With r2SCAN, we obtain for Cu$_3$Al in P4/mmm a λ at the reflectance dip of 560 nm and a reflectance at the dip of 31 %.

Calculations on CsMnN$_2$ in Cmce with r2SCAN yield a V/N of 19 Å³ per atom.

With r²SCAN shifted to the HSE06 gap, we obtain for SrSeO$_4$ in Cmcm an E$_{onset}$ (direct absorption, α = 1/μm) of 6.81 eV, a calculated E$_{onset}$ − E$_g$ of 0.84 eV, an E$_{onset}$ (direct absorption, α = 10/μm) of 7.15 eV, an α at 589 nm (direct transitions only) of 0.00 per μm and a theoretical maximum power conversion efficiency of a 0.5 μm thick solar cell from direct absorption of 0.0 %.

Calculations on the point defect As$_{Te}$ (site 2 of 4) in Cd$_4$ZnSTe$_4$ in Cm (1 out of 12) with PET-MAD-S 1.6+D3(BJ) (machine-learned potential) yield a substitution energy E$_{sub}$ of 1.1 eV.

Calculations on Y$_8$Cu$_7$MgO$_{20}$ in P1 with HSE06 yield a calculated VBM–CBM gap of 3.2 eV.

Calculations on PdAu$_2$Zn$_2$ in R$\bar{3}$m (external pressure of 3 GPa) with PBEsol yield a calculated VBM–CBM gap of 0.0 eV.

Calculations on the 237Np Mössbauer spectrum of NaNpSnBr$_6$ in P$\bar{3}$1c with r2SCAN yield an isomeric shift of Np referred to NpAl$_2$ of 29 mm/s.

Calculations on amorphous Ge9Se81S10 with r²SCAN+rVV10 (remark: a learned potential made the glass) yield a ρ of 4.017 g/cm^3, a Young's modulus (Y) of 11.587 GPa, a CN_avg of 2.190, an average bond length of 2.343 Å and an energy of formation ΔE$_f$ of 0.014 eV/atom.

Calculations on ZrMnPt in P4/nmm with HSE06 (remark: not the ground state) yield a DOS near E$_F$ (about ±0.2 eV) of 0.380 states/eV per atom, a spin polarization near E$_F$ of -4.04 %, a Hill shear modulus of 55.24 GPa, an aggregate Young's modulus Y (VRH) of 144.9 GPa, an elastic stiffness c11 of 193.1 GPa and an elastic stiffness c12 of 120.6 GPa.

Calculations on the 4H-SiC–a-Ge$_{0.9}$Si$_{0.1}$O$_2$ interface with dielectric-dependent PBE0 (remark: a learned potential made the glass) yield a calculated insulator band gap of 7.262 eV.

Calculations on Na$_2$O in Pnma with PET-MAD-S 1.6 (machine-learned potential) yield a V/N of 13 Å³ per atom. In experiments on Na2O (Fm-3m), the volume is 14.25 Å³/atom (diffraction).

Calculations on the point defect Ca$_{i}$ in Ca$_2$Pt$_3$O$_8$ in R$\bar{3}$m with r²SCAN with HSE06 band edges (remark: further charges may be stable) yield a zero-phonon transition energy for electron capture by the q = +1 defect of 1.82 eV, a d$_{FC}$ (electron capture, initial charge state +1) of 0.34 eV, a mean energy of the phonons coupled to electron capture by a center of charge +1 of 65 meV, a lower-bound Huang-Rhys factor for capture of an electron by the defect with charge +1 of 5.2, a classical ΔE$_b$ for nonradiative electron capture at charge +1 of 1.62 eV and an emission maximum assuming radiative electron capture by a center of charge +1 of 1.48 eV.

With r2SCAN, we obtain for CsInTe$_2$ in I4/mcm an electronic contribution to the dielectric constant from r2SCAN of 6.05.

Calculations on Cd2TiO4 in P4322 with MACE-MPA-0 (machine-learned potential) (remark: without LO-TO splitting) yield a highest Γ-point phonon frequency of 646 cm^-1.

Calculations on GdNi in Cmcm with r2SCAN yield a lightness (L*) of 79, an a* of 1, a b* of 2 and a chroma (C*$_{ab}$) of 3.

Calculations on Ag$_2$CdSiSe$_2$S$_2$ in Fmm2 with r2SCAN yield a frequency of the strongest IR mode of 468 cm^-1, an integrated intensity of the strongest infrared absorption band of 652 km/mol, a sum of IR intensities of 2173 km/mol and a highest LO frequency of the IR-active modes of 498 cm^-1.

With r2SCAN, we obtain for TiNbIr$_2$ in P4/mmm an electronic density of states N(E$_F$) with SO coupling of 0.31 per eV per atom and an atomization energy per atom with SOC of 6.74 eV/atom.

Calculations on a Cr$_5$B$_3$(001)/Cu$_3$VSe$_4$(100) stack with r²SCAN+rVV10 (remark: this method failed a lab check: work of separation) yield a separation work of 2.52 J/m2.

With HSE06, we obtain for B on Si's site next to B on Si's site in HfSiO4 in I41/amd (remark: the host may rearrange around B_Si–B_Si(+1); a lower state of B_Si–B_Si(+1) may be missing) an ε(+1/-2) − E$_v$ of 1.62 eV and an E$_c$ − ε(+1/-2) of 5.62 eV.

Calculations on Tb$_3$Ru$_4$Al$_{12}$ in P6$_3$/mmc with r2SCAN yield a DOS at the Fermi level of 0.38 per eV per atom.

With r²SCAN+U+rVV10, we obtain for Tl$_2$VI$_4$Br$_2$ in C2/m an E$_{form}$ of -0.6 eV/atom.

With HSE12s, we obtain for the neutral point defect v$_{Y}$ (14-fold site) in Y$_4$Co$_4$Ga in C2/m (27-atom supercell) a DOS near E$_F$ (about ±0.4 eV) of 0.584 states/eV per atom, a spin polarization near E$_F$ of -4.22 %, a net μ$_{spin}$ per cell of 17.82 μ_B and a maximum site-projected spin moment of 2.003 μ_B.

Calculations on a bilayer with WSSe on top of PtTeS with r²SCAN+rVV10 with HSE06 band edges (remark: unreliable, as it has next to no gap; this method failed a lab check: barrier for holes) yield a hole barrier from PtTeS into WSSe of -1.034 eV.

Calculations on Ru5Rh3 in Im-3m with r2SCAN yield a V/N of 14 Å³ per atom.